Simulation summary

orthorhombic YRu$_2$Si$_2$ in Fmmm, no. 69 by PBEsol → average linear thermal expansion coefficient at room temperature 6.513 ppm/K, Grüneisen coefficient at a temperature of 300 K 1.410, heat capacity at constant pressure (300 K) 112.10 J/(mol K), third-law entropy at 298.15 K 130.05 J/(mol K)
zinc-blende GaSb by PBEsol → average linear thermal expansion coefficient at room temperature 6.481 ppm/K, Grüneisen coefficient at a temperature of 300 K 0.730, heat capacity at constant pressure (300 K) 47.80 J/(mol K), third-law entropy at 298.15 K 77.34 J/(mol K) [measured: linear thermal expansion coefficient 6.7 10⁻⁶/K (cubic, 298 K), Grüneisen parameter 0.75 (high-temperature value, thermal expansion), heat capacity 48.5 J/(mol K) (298.15 K), standard entropy 18.18 cal/(mol K) (298.15 K)]
ZnTe in F-43m by PBEsol → average linear thermal expansion coefficient at room temperature 7.912 ppm/K, Grüneisen coefficient at a temperature of 300 K 0.854, heat capacity at constant pressure (300 K) 48.32 J/(mol K), third-law entropy at 298.15 K 81.50 J/(mol K) [measured: linear thermal expansion coefficient 8.3 10⁻⁶/K, Grüneisen parameter 0.07 (zincblende, low-temperature limit, from thermal expansion), heat capacity 49.78 J/(mol K) (300 K, handbook value), standard entropy 77.8 J/(mol K) (zincblende, 298 K)]
tetragonal Sr$_4$H$_4$Br$_3$Cl in I4mm, no. 107 by PET-OMAD-S (machine-learned potential) → average linear thermal expansion coefficient at room temperature 25.65 ppm/K, Grüneisen coefficient at a temperature of 300 K 1.818, heat capacity at constant pressure (300 K) 233.5 J/(mol K), third-law entropy at 298.15 K 352.8 J/(mol K)
zinc-blende ZnSe in F$\bar{4}$3m, no. 216 by PET-OMAD-S (machine-learned potential) → average linear thermal expansion coefficient at room temperature 6.982 ppm/K, Grüneisen coefficient at a temperature of 300 K 0.746, heat capacity at constant pressure (300 K) 47.54 J/(mol K), third-law entropy at 298.15 K 72.66 J/(mol K) [measured: linear thermal expansion coefficient 7.1 10⁻⁶/K (sphalerite), Grüneisen parameter 0 (zincblende, low-temperature limit, from thermal expansion), heat capacity 49 J/(mol K) (300 K), standard entropy 71.94 J/(mol K) (α, 298.15 K)]
B2 NiAl by PET-OMAD-S (machine-learned potential) → average linear thermal expansion coefficient at room temperature 14.04 ppm/K, Grüneisen coefficient at a temperature of 300 K 2.071, heat capacity at constant pressure (300 K) 45.90 J/(mol K), third-law entropy at 298.15 K 52.92 J/(mol K) [measured: linear thermal expansion coefficient 15.1 10⁻⁶/K (B2 (CsCl type)), heat capacity 10.984 cal/(mol K) (298 K), standard entropy 12.93 cal/(mol K) (CsCl type, 298 K)]
zircon-type LuPO$_4$ by PBEsol → average linear thermal expansion coefficient at room temperature 4.530 ppm/K, linear thermal expansion coefficient perpendicular to the c axis at room temperature 4.163 ppm/K, linear thermal expansion coefficient parallel to the c axis at room temperature 5.265 ppm/K, Grüneisen coefficient at a temperature of 300 K 0.858, heat capacity at constant pressure (300 K) 100.98 J/(mol K), third-law entropy at 298.15 K 99.42 J/(mol K) [measured: linear thermal expansion coefficient 6.44 10⁻⁶/K (zircon, 298 to 1273 K, average over axes, high-temperature XRD), linear thermal expansion coefficient 6 10⁻⁶/K (in the basal plane, 298 to 1273 K, high-temperature powder XRD), linear thermal expansion coefficient 7.2 10⁻⁶/K (along c, 298 to 1273 K, high-temperature powder XRD), heat capacity 99.72 J/(mol K) (298.15 K, fit to adiabatic and drop calorimetry), standard entropy 99.72 J/(mol K) (298.15 K, adiabatic calorimetry)]
rock-salt TiN, at a pressure of 7.5 GPa by PBEsol → average linear thermal expansion coefficient at room temperature 5.770 ppm/K, Grüneisen coefficient at a temperature of 300 K 1.749, heat capacity at constant pressure (300 K) 36.40 J/(mol K), third-law entropy at 298.15 K 28.30 J/(mol K) [measured: TiN (B1, Fm-3m) at ambient pressure: standard entropy 30.3 J/(mol K) (298.15 K); TiN (Fm-3m) at ambient pressure: heat capacity 37.2 J/(mol K) (300 K); TiN (cubic, Fm-3m) at ambient pressure: linear thermal expansion coefficient 9.3 10⁻⁶/K]
tetragonal Ti$_2$CN in P4/mmm, no. 123 by PBEsol → average linear thermal expansion coefficient at room temperature 6.154 ppm/K, Grüneisen coefficient at a temperature of 300 K 1.729, heat capacity at constant pressure (300 K) 71.20 J/(mol K), third-law entropy at 298.15 K 52.40 J/(mol K) [measured: TiC0.5N0.5 (alloy, Fm-3m): linear thermal expansion coefficient 8.8 10⁻⁶/K (298 to 1273 K, high-temperature powder XRD)]
w-BN in P63mc by PBEsol → average linear thermal expansion coefficient at room temperature 1.587 ppm/K, Grüneisen coefficient at a temperature of 300 K 0.798, heat capacity at constant pressure (300 K) 16.402 J/(mol K), third-law entropy at 298.15 K 6.770 J/(mol K) [measured: linear thermal expansion coefficient 2.7 10⁻⁶/K (wurtzite (w-BN)), heat capacity 16.51 J/(mol K) (w-BN (wurtzite), 300 K); BN (phase not stated): standard entropy 3.54 cal/(mol K) (298 K)]
tetragonal Sc$_2$Al$_5$Rh in I4/mmm, no. 139 by PET-OMAD-S (machine-learned potential) → average linear thermal expansion coefficient at room temperature 12.50 ppm/K, Grüneisen coefficient at a temperature of 300 K 1.682, heat capacity at constant pressure (300 K) 184.00 J/(mol K), third-law entropy at 298.15 K 216.48 J/(mol K)
rock-salt MgSe in Fm$\bar{3}$m, no. 225 by LDA → average linear thermal expansion coefficient at room temperature 16.06 ppm/K, Grüneisen coefficient at a temperature of 300 K 1.686, heat capacity at constant pressure (300 K) 48.04 J/(mol K), third-law entropy at 298.15 K 65.04 J/(mol K) [measured: heat capacity 47.98 J/(mol K) (rock salt, 298 K), standard entropy 62.76 J/(mol K) (rock salt, 298 K)]
rock-salt AgBr in Fm-3m by PET-OMAD-S (machine-learned potential) → average linear thermal expansion coefficient at room temperature 27.29 ppm/K, Grüneisen coefficient at a temperature of 300 K 2.311, heat capacity at constant pressure (300 K) 52.02 J/(mol K), third-law entropy at 298.15 K 105.88 J/(mol K) [measured: linear thermal expansion coefficient 33.8 10⁻⁶/K (cubic), Grüneisen parameter 2.1 (from thermal expansion, compressibility and heat capacity), heat capacity 52.4 J/(mol K) (298.15 K, evaluated compilation), standard entropy 107 J/(mol K) (cubic, 298 K)]
tetragonal SrCaS$_2$ in P4/mmm, no. 123 by PBEsol → average linear thermal expansion coefficient at room temperature 13.96 ppm/K, Grüneisen coefficient at a temperature of 300 K 1.514, heat capacity at constant pressure (300 K) 95.36 J/(mol K), third-law entropy at 298.15 K 125.84 J/(mol K)
B1 YSe by PET-OMAD-S (machine-learned potential) → average linear thermal expansion coefficient at room temperature 9.153 ppm/K, Grüneisen coefficient at a temperature of 300 K 1.228, heat capacity at constant pressure (300 K) 48.22 J/(mol K), third-law entropy at 298.15 K 73.90 J/(mol K)
B2 YZn in Pm-3m by PBEsol → average linear thermal expansion coefficient at room temperature 12.09 ppm/K, Grüneisen coefficient at a temperature of 300 K 1.278, heat capacity at constant pressure (300 K) 50.62 J/(mol K), third-law entropy at 298.15 K 84.00 J/(mol K)
CsCl-type YMg by PBEsol → average linear thermal expansion coefficient at room temperature 14.09 ppm/K, Grüneisen coefficient at a temperature of 300 K 1.198, heat capacity at constant pressure (300 K) 49.78 J/(mol K), third-law entropy at 298.15 K 73.60 J/(mol K)
cubic Pb in Fm$\bar{3}$m, no. 225 by PBE → average linear thermal expansion coefficient at room temperature 27.18 ppm/K, Grüneisen coefficient at a temperature of 300 K 2.458, heat capacity at constant pressure (300 K) 26.74 J/(mol K), third-law entropy at 298.15 K 64.15 J/(mol K) [measured: linear thermal expansion coefficient 29.3 10⁻⁶/K (milled), Grüneisen parameter 2.63 (adiabatic decompression), heat capacity 26.7 J/(mol K), standard entropy 15.51 cal/(mol K) (fcc, 298 K)]
cubic Nb in Im$\bar{3}$m, no. 229, at a pressure of 8 GPa by LDA → average linear thermal expansion coefficient at room temperature 5.746 ppm/K, Grüneisen coefficient at a temperature of 300 K 1.529, heat capacity at constant pressure (300 K) 24.74 J/(mol K), third-law entropy at 298.15 K 33.74 J/(mol K) [measured: Nb (A2 (bcc), Im-3m) at ambient pressure: standard entropy 36.55 J/(mol K) (298 K); Nb (Im-3m) at ambient pressure: linear thermal expansion coefficient 7 10⁻⁶/K (293 K, selected literature value), heat capacity 25.3 J/(mol K) (293 K); Nb (bcc, Im-3m) at ambient pressure: Grüneisen parameter 1.59]
L12 Zr$_3$Al by PBEsol → average linear thermal expansion coefficient at room temperature 8.253 ppm/K, Grüneisen coefficient at a temperature of 300 K 1.338, heat capacity at constant pressure (300 K) 97.04 J/(mol K), third-law entropy at 298.15 K 131.76 J/(mol K) [measured: linear thermal expansion coefficient 8.46 10⁻⁶/K]
rock-salt RbI in Fm$\bar{3}$m, no. 225 by PBEsol → average linear thermal expansion coefficient at room temperature 41.92 ppm/K, Grüneisen coefficient at a temperature of 300 K 1.645, heat capacity at constant pressure (300 K) 52.62 J/(mol K), third-law entropy at 298.15 K 118.24 J/(mol K) [measured: linear thermal expansion coefficient 43 10⁻⁶/K (NaCl type), Grüneisen parameter 1.41 (298.15 K, thermodynamic), heat capacity 53.18 J/(mol K) (298 K), standard entropy 118 J/(mol K) (cubic, 298 K)]
B2SbP in P-4m2 by PBEsol → average linear thermal expansion coefficient at room temperature 3.972 ppm/K, Grüneisen coefficient at a temperature of 300 K 0.807, heat capacity at constant pressure (300 K) 68.24 J/(mol K), third-law entropy at 298.15 K 62.04 J/(mol K)
γ-CuI in F-43m by PBEsol → average linear thermal expansion coefficient at room temperature 12.72 ppm/K, Grüneisen coefficient at a temperature of 300 K 1.267, heat capacity at constant pressure (300 K) 49.22 J/(mol K), third-law entropy at 298.15 K 88.52 J/(mol K) [measured: linear thermal expansion coefficient 19.2 10⁻⁶/K, heat capacity 54 J/(mol K) (zincblende), standard entropy 96.7 J/(mol K) (298 K)]
B1 RbCl by PBE → average linear thermal expansion coefficient at room temperature 41.78 ppm/K, Grüneisen coefficient at a temperature of 300 K 1.645, heat capacity at constant pressure (300 K) 52.16 J/(mol K), third-law entropy at 298.15 K 98.38 J/(mol K) [measured: linear thermal expansion coefficient 36 10⁻⁶/K (293 K), Grüneisen parameter 1.44, heat capacity 52.3 J/(mol K) (300 K), standard entropy 96 J/(mol K) (cubic, 298 K)]
B2 YAu in Pm$\bar{3}$m, no. 221 by PET-OMAD-S (machine-learned potential) → average linear thermal expansion coefficient at room temperature 14.59 ppm/K, Grüneisen coefficient at a temperature of 300 K 2.141, heat capacity at constant pressure (300 K) 50.36 J/(mol K), third-law entropy at 298.15 K 100.80 J/(mol K)
Zr2TaB6 in R-3m by PET-OMAD-S (machine-learned potential) → average linear thermal expansion coefficient at room temperature 6.394 ppm/K, Grüneisen coefficient at a temperature of 300 K 1.550, heat capacity at constant pressure (300 K) 149.58 J/(mol K), third-law entropy at 298.15 K 121.32 J/(mol K)
stishovite (SiO2) in P42/mnm by PBEsol → average linear thermal expansion coefficient at room temperature 4.181 ppm/K, Grüneisen coefficient at a temperature of 300 K 1.218, heat capacity at constant pressure (300 K) 42.36 J/(mol K), third-law entropy at 298.15 K 24.756 J/(mol K) [measured: linear thermal expansion coefficient 8 10⁻⁶/K (stishovite, along a, 291 to 773 K), Grüneisen parameter 1.68 (polycrystal, 298 K, thermal Gruneisen parameter from measured heat capacity), heat capacity 42.93 J/(mol K) (stishovite, 298 K), standard entropy 24 J/(mol K) (polycrystal, 298.15 K, thermal relaxation calorimetry)]
zinc-blende CdS in F-43m by PET-OMAD-S (machine-learned potential) → average linear thermal expansion coefficient at room temperature 3.461 ppm/K, Grüneisen coefficient at a temperature of 300 K 0.403, heat capacity at constant pressure (300 K) 46.42 J/(mol K), third-law entropy at 298.15 K 72.94 J/(mol K) [measured: CdS (P63mc): Grüneisen parameter 0.61 (298 K), heat capacity 47.6 J/(mol K) (300 K), standard entropy 69 J/(mol K) (298 K); CdS (wurtzite, P63mc): linear thermal expansion coefficient 4 10⁻⁶/K]
TiSi3Ru4 in Im-3m by PBEsol → average linear thermal expansion coefficient at room temperature 7.920 ppm/K, Grüneisen coefficient at a temperature of 300 K 2.275, heat capacity at constant pressure (300 K) 178.88 J/(mol K), third-law entropy at 298.15 K 190.00 J/(mol K)
rock-salt SrSe by PET-OMAD-S (machine-learned potential) → average linear thermal expansion coefficient at room temperature 18.03 ppm/K, Grüneisen coefficient at a temperature of 300 K 1.669, heat capacity at constant pressure (300 K) 49.86 J/(mol K), third-law entropy at 298.15 K 82.30 J/(mol K)
3C-GaP, at a pressure of 2 GPa by PET-OMAD-S (machine-learned potential) → average linear thermal expansion coefficient at room temperature 4.152 ppm/K, Grüneisen coefficient at a temperature of 300 K 0.591, heat capacity at constant pressure (300 K) 43.66 J/(mol K), third-law entropy at 298.15 K 53.66 J/(mol K) [measured: GaP (F-43m) at ambient pressure: linear thermal expansion coefficient 4.7 10⁻⁶/K (298 K), Grüneisen parameter 0.76 (high-temperature value, thermal expansion); GaP (cubic, F-43m) at ambient pressure: heat capacity 43.8 J/(mol K), standard entropy 52.3 J/(mol K) (298 K)]
Ta in Im-3m by PET-OMAD-S (machine-learned potential) → average linear thermal expansion coefficient at room temperature 7.908 ppm/K, Grüneisen coefficient at a temperature of 300 K 1.839, heat capacity at constant pressure (300 K) 24.66 J/(mol K), third-law entropy at 298.15 K 43.36 J/(mol K) [measured: linear thermal expansion coefficient 6.55 10⁻⁶/K (bcc, 273 to 373 K), Grüneisen parameter 1.8, heat capacity 25 J/(mol K) (273 to 373 K), standard entropy 41.51 J/(mol K) (bcc, 298 K)]